TiP-type HfAs [P63/mmc]
functional: r2SCAN meta-GGA
bulk modulus: 135 GPa

S2 Se1 Sr3 [Immm, No. 71]
functional: r²SCAN+rVV10
bulk modulus: 52 GPa

Cd1 Lu2 Se4 [Fd-3m, No. 227]
functional: r²SCAN+rVV10
mean on site force constant (Lu): 128 N/m
mean on site force constant (Cd): 83 N/m
mean on site force constant (Se): 110 N/m

Lu1 O6 Y3 [C2, No. 5]
functional: r²SCAN + spin-orbit coupling
valence spin splitting: 40 meV
valence spin splitting coefficient α: 0.12 eV Å
conduction spin splitting: 0.00 meV

Mg3Mn4S8 [C2/m]
functional: r2SCAN meta-GGA
energy of formation: -1.24 eV/atom

Ba1 Pt2 S3(001) slab [P41212, No. 92], top layer BaS2 (out of BaS3), then 2 Pt and, on the other side, top layer S (out of BaS3), then 2 Pt
functional: r2SCAN meta-GGA
mean surface energy: 0.99 J/m²
mean tensile surface stress averaged over directions: 0.8 N/m

As4 Mg1 Sn2 Zn1 [I-4, No. 82], interstitial H, growth conditions giving the lowest defect formation energy
functional: r²SCAN+rVV10 with HSE06 band edges
remark: further charges may be stable
formation energy with Fermi level at valence band top (charge +1): 0.88 eV
formation energy with Fermi level at valence band top (charge -1): 2.71 eV

Al3CrO6 [R3]
functional: r2SCAN meta-GGA
energy of formation: -3.09 eV/atom

Hf3 S8 V1 [C2/m, No. 12]
functional: HSE06 hybrid DFT
calculated least direct gap: 0.70 eV

Zn2TeS [P-4m2]
functional: HSE06 hybrid DFT
electronic permittivity: 6.30
refractive index: 2.51
birefringence: 0.007
reflectance below the gap: 0.185
electronic polarisability: 14.5 Å³ per formula unit

N3 W1 Y1(22-1) slab [C2/c, No. 15]
functional: r2SCAN meta-GGA
remark: perhaps lowered by a distortion
surface energy: 1.31 J/m2

C3 Se8 [P-1, No. 2], under 1 GPa pressure
functional: r²SCAN+D3(BJ)
lattice constant a: 4.354 Å
lattice constant b: 9.599 Å
lattice constant c: 12.17 Å
density: 4.507 g/cm³
mean distance to the nearest neighbour: 1.903 Å
shortest distance from C to its first shell of neighbours: 1.353 Å

15R-zinc sulfide
functional: r²SCANh
remark: without LO-TO splitting
top optical phonon: 345 cm-1
experimental value: ZnS (F-43m): highest zone-centre phonon = 277 cm⁻¹ (Raman scattering at room temperature)

Li2Nb4O11 [R-3c]
functional: HSE06 hybrid DFT
electronic permittivity: 4.96
lowest optical vibration at Γ: -99 cm⁻¹
highest vibration at Γ, with the longitudinal shift: 914 cm⁻¹

Li1 N4 Ti3 [Pm-3m, No. 221]
functional: r2SCAN meta-GGA
energy of formation: -1.68 eV/atom

As1 I6 In1 K2 [R3, No. 146]
functional: PET-OMAD-S (machine-learned potential)
elastic constant C44: 9.54 GPa
Poisson's ratio (Hill average): 0.302
longitudinal speed of sound in a polycrystal: 2.256 km/s
transverse speed of sound in a polycrystal: 1.202 km/s
elastic Debye temperature: 116.2 K

Al4 Hf1 Ru5 [P4/mmm, No. 123]
functional: r2SCAN meta-GGA
mean Bader charge (Hf): 1.56 e
mean Bader charge (Ru): -1.90 e
mean Bader charge (Al): 1.98 e

Ru1 Si2 [Cmce, No. 64]
functional: r2SCAN meta-GGA
rms displacement along one axis at 298 K (Ru): 0.049 Å
rms displacement along one axis at 298 K (Si): 0.061 Å

a-SiBON (28 at.% Si, 7.9 at.% B, 56.4 at.% O and 7.7 at.% N)
functional: r²SCAN+rVV10
remark: a learned potential made the glass
density: 2.210 g/cm³
Young's modulus: 70.077 GPa
mean coordination of the cations: 3.759
mean bond length: 1.595 Å
formation energy: -2.604 eV/atom

Pd1 Pt1 [Pmmn, No. 59]
functional: r2SCAN meta-GGA
colour CIELAB (L*): 88
colour CIELAB (a*): 1
colour CIELAB (b*): 4
colour CIELAB (C*): 4

Fe2P-type palladium silicide (11-21) grown on tetragonal magnesium fluoride (101)
functional: r²SCAN+rVV10
shortest distance across: 1.94 Å
interface dipole: 0.91 eV

Cd1 Ge1 Li2 Se2 Te2 [Fmm2, No. 42]
functional: HSE06 hybrid DFT
calculated band gap: 1.43 eV

La3Pt [Cmcm]
functional: r2SCAN meta-GGA
nearest neighbours (La–Pt): 2.98 Å

Ce1 K3 Pa2 Te6 [C2/m, No. 12]
functional: r²SCAN+rVV10
net moment: 0.42 μB/atom